Task: estimate the r2SCAN meta-GGA result for Al<sub>6</sub>AsN<sub>5</sub> (P31m).
Answer: theoretical density 3.567 g/cm3, average nearest-neighbour interatomic distance 1.937 Å, unit-cell edge length a 5.637 Å, unit-cell edge length c 5.191 Å, average distance between N and its 4 nearest neighbours 1.922 Å and average distance between As and its 4 nearest neighbours 2.360 Å

Task: estimate the rMS-RPBEl result for 3R-calcium digermanide (R-3m).
Answer: density of states within about 0.2 eV of the Fermi energy 0.172 states/eV per atom and average band velocity magnitude at E<sub>F</sub> 4.370 10⁵ m/s

Q: What does r2SCAN+rVV10 give for S<sub>8</sub>Ti<sub>3</sub>V (R-3m)?
A: The partial DOS of Ti 3d states at E<sub>F</sub> per eV and Ti atom is 0.19, the partial DOS of V 3d states at E<sub>F</sub> per eV and V atom is 1.38 and the partial DOS of S 3p states at E<sub>F</sub> per eV and S atom is 0.18.

Q: What does optPBE-vdW give for the (010) surface of GdRu2B2 (Fddd) (8.9 Å film)?
A: The density of states within about 0.2 eV of the Fermi energy is 0.593 states/eV per atom, the spin polarization near the Fermi level is -3.50 % and the largest on-site spin moment is 6.754 Bohr magnetons.

Task: estimate the r2SCAN meta-GGA result for Cs2PtF6 (P-3m1).
Answer: root-mean-square displacement of cesium along the c axis at 298 K 0.151 Å, root mean square atomic displacement (Cs, ⊥ c, 298 K) 0.135 Å, root-mean-square displacement of platinum along the c axis at 298 K 0.125 Å, root mean square atomic displacement (Pt, ⊥ c, 298 K) 0.110 Å, root-mean-square displacement of fluorine along the c axis at 298 K 0.165 Å and root mean square atomic displacement (F, ⊥ c, 298 K) 0.148 Å

Q: What does DFT (PBEsol) give for Ba<sub>2</sub>O<sub>6</sub>ScZr (Fm-3m)?
A: The lowest q = 0 optical phonon frequency ν<sub>opt</sub> (minus sign if imaginary) is 48.85 1/cm.

Task: estimate the r2SCAN+rVV10 with HSE06 band edges result for a film of orthorhombic Pd<sub>3</sub>S(001) on tetragonal Ba<sub>2</sub>OTe(001) (remark: this method failed a lab check: a barrier's change between two metals on one substrate).
Answer: n-type barrier height 1.16 eV and p-type barrier height 1.25 eV

Q: What does r2SCAN+rVV10 shifted to the HSE06 gap give for CsAlP2Se2S5 (C2)?
A: The refractive index n (λ → ∞) is 2.24, the ion-clamped dielectric constant is 5.00, the RI at 589 nm is 2.34, the birefringence in the long-wavelength limit is 0.155, the birefringence at 589 nm is 0.199 and the ν<sub>d</sub> is 15.

Task: estimate the r2SCAN and r2SCAN+rVV10 result for As<sub>12</sub>Sn<sub>3</sub>Sr<sub>14</sub> (R3).
Answer: largest component of the Pockels tensor 2.57 pm/V, largest EO figure of merit n³r 75.1 pm/V and max. EO figure of merit n³r/ε<sub>r</sub> (ε<sub>r</sub> parallel to the field) 3.84 pm/V

Q: What does r2SCAN+rVV10 give for AgCsI<sub>2</sub> (I4/mcm)?
A: The V/N is 38.5 Å³ per atom.

Task: estimate the r2SCAN shifted to the HSE06 gap with spin–orbit coupling result for Bi<sub>4</sub>Se<sub>3</sub>Te<sub>3</sub> (Cm).
Answer: refractive index n (λ → ∞) 5.34, ion-clamped dielectric constant 28.5, RI at 589 nm 4.87, birefringence in the long-wavelength limit 0.861, birefringence at 589 nm 0.806 and threshold energy for direct absorption of 1 per micrometer 0.36 eV

Task: estimate the r2SCAN meta-GGA result for La (lanthanum) (P6/mmm).
Answer: compression modulus 26 GPa
In the lab, La (P63/mmc) shows a bulk modulus of 24.3 GPa (300 K).

Task: estimate the Boltzmann equation in r2SCAN result for LaRh3O6 (Cmmm).
Answer: fraction of the phonon thermal conductivity carried by interband tunneling at 300 K (r2SCAN BTE) 1.47 % and mean phonon Γ/ω (r2SCAN, 300 K) 1.3 %

Q: What does HSE06 hybrid DFT give for the (0001) surface of Mg<sub>3</sub>O<sub>11</sub>Ta<sub>6</sub> (P-3m1) (Mg termination above 3 O, from the bulk band edges)?
A: The surface electron affinity is 2.39 eV.

Task: estimate the r2SCAN meta-GGA result for N<sub>8</sub>Sc<sub>4</sub>Ti<sub>3</sub>W (R-3m).
Answer: theoretical density 6.23 g/cm3, cohesive energy per atom 6.64 eV per atom and DOS at E<sub>F</sub> 0.35 per eV per atom

Q: What does r2SCAN meta-GGA give for a B-for-C substitution (B<sub>C</sub>) in CTi<sub>2</sub>Tl MAX phase (1 in every 8 substituted)?
A: The density of states within about 0.4 eV of the Fermi energy is 0.377 states/eV per atom.

Task: estimate the HSE06 with spin–orbit coupling result for mobile holes (h⁺) in MgHfO<sub>3</sub> (magnesium hafnate) (R-3).
Answer: (S²σ/τ)_max at T = 300 K 33 ×10¹⁰ W/(m K² s), (S²σ/τ)_max at T = 600 K 31 ×10¹⁰ W/(m K² s) and (S²σ/τ)_max at T = 900 K 29 ×10¹⁰ W/(m K² s)

Q: What does r2SCAN+rVV10 give for KLiRuCl6 (P-31c)?
A: The net spin moment is 0.22 μ_B/atom.

Q: What does r2SCAN+rVV10 shifted to the HSE06 gap give for Ca<sub>2</sub>GeTe<sub>3</sub> (Immm)?
A: The threshold energy for direct absorption of 10 per micrometer is 1.62 eV, the direct-transition absorption coefficient α(589 nm) is 32 per μm and the photovoltaic efficiency limit of a 0.5 μm film from direct optical transitions is 30.6 %.

Q: What does r2SCAN meta-GGA give for SrTl (Pm-3m)?
A: The C<sub>abs</sub>/V of a small sphere in water (400–700 nm) is 34 μm²/μm³ and the C<sub>abs</sub>/V of a small sphere in water (700–1350 nm) is 4.6 μm²/μm³.

Task: estimate the r2SCAN meta-GGA result for BaLa<sub>2</sub>O<sub>7</sub>Te (P2<sub>1</sub>/c).
Answer: electron m* (∥ b) 0.70 m0, electron effective mass at 6° from the normal to the ab plane 0.78 m0 and electron effective mass along a direction 6° from [100] 1.4 m0

Task: estimate the r2SCAN+rVV10 result for K3Ac3US8 (R-3m).
Answer: mean Bader charge on potassium atoms 0.82 e, mean Bader charge on actinium atoms 2.07 e, mean Bader charge on uranium atoms 2.14 e and mean Bader charge on sulfur atoms -1.35 e

Q: What does r2SCAN meta-GGA give for Ag<sub>5</sub>Al<sub>3</sub>La<sub>2</sub> (P-4m2) (remark: metallic, and in good metals electrons carry most of the heat)?
A: The ratio of bulk to shear moduli (K/G) is 3.64, the v<sub>l</sub> is 3.88 km s⁻¹, the shear-wave speed c<sub>s</sub> is 1.74 km s⁻¹, the average sound velocity is 1.96 km s⁻¹, the Debye temperature (Θ<sub>D</sub>) is 209 K and the κ<sub>ph</sub>,min is 0.52 W m-1 K-1.

Task: estimate the r2SCAN+U result for O<sub>6</sub>Ra<sub>2</sub>TaTi (I4/mmm).
Answer: m<sub>e</sub>* 0.73 m0

Task: estimate the PBEsol+DMFT result for Cu<sub>2</sub>Pd<sub>10</sub>Re<sub>3</sub>Ti (Pmmm).
Answer: theoretical band gap 0.00 eV

Q: What does r2SCAN meta-GGA give for AlC<sub>2</sub>GeHf<sub>4</sub> (P-6m2)?
A: The elastic constant C<sub>11</sub> is 299 GPa, the elastic constant C<sub>12</sub> is 75.9 GPa, the elastic constant C<sub>13</sub> is 86.9 GPa, the elastic constant C<sub>33</sub> is 284 GPa and the elastic constant C<sub>44</sub> is 116 GPa.

Task: estimate the HSE06 hybrid DFT result for a neutral vacant Pt site (Va<sub>Pt</sub>) (site 2 of 4) in Ca<sub>2</sub>P<sub>3</sub>Pt<sub>7</sub>Sc (I-4m2) (calculated in a cell of 26 atoms).
Answer: density of states within about 0.4 eV of the Fermi energy 0.274 states/eV per atom

Task: estimate the r2SCAN meta-GGA result for Ca<sub>3</sub>Pt<sub>2</sub>Zn<sub>3</sub> (Pnma).
Answer: theoretical band gap 0.00 eV

Task: estimate the OFR2 result for bcc Fe (Im-3m).
Answer: spin moment per Fe atom 2.22 Bohr magnetons
Experiment gives Fe (Im-3m) an ordered moment of 2.2 μB (for Fe, neutron scattering).

Task: estimate the HSE06 with spin–orbit coupling result for holes in Mg3Sb2 (P-3m1).
Answer: (S²σ/τ)_max at T = 300 K 3.6 ×10¹⁰ W/(m K² s), (S²σ/τ)_max at T = 600 K 9.2 ×10¹⁰ W/(m K² s) and (S²σ/τ)_max at T = 900 K 21 ×10¹⁰ W/(m K² s)

Q: What does DFT (PBEsol) give for Ba<sub>2</sub>AlNbO<sub>6</sub> (barium aluminum niobate) (Fm-3m) (+2.4% strain along the [111] axis, no transverse cell relaxation)?
A: The lowest q = 0 optical phonon frequency ν<sub>opt</sub> (minus sign if imaginary) is 122.0 1/cm, the direction-averaged optical dielectric constant is 4.942, the direction-averaged n(0) is 2.223 and the birefringence n<sub>∥</sub> − n<sub>⊥</sub> relative to the optic axis is 0.009.

Task: estimate the r2SCAN meta-GGA result for FePt4Zn3 (Pmma).
Answer: ⟨V<sub>Bader</sub>⟩(Fe) 9.8 Å^3, ⟨V<sub>Bader</sub>⟩(Pt) 18.3 Å^3 and ⟨V<sub>Bader</sub>⟩(Zn) 10.1 Å^3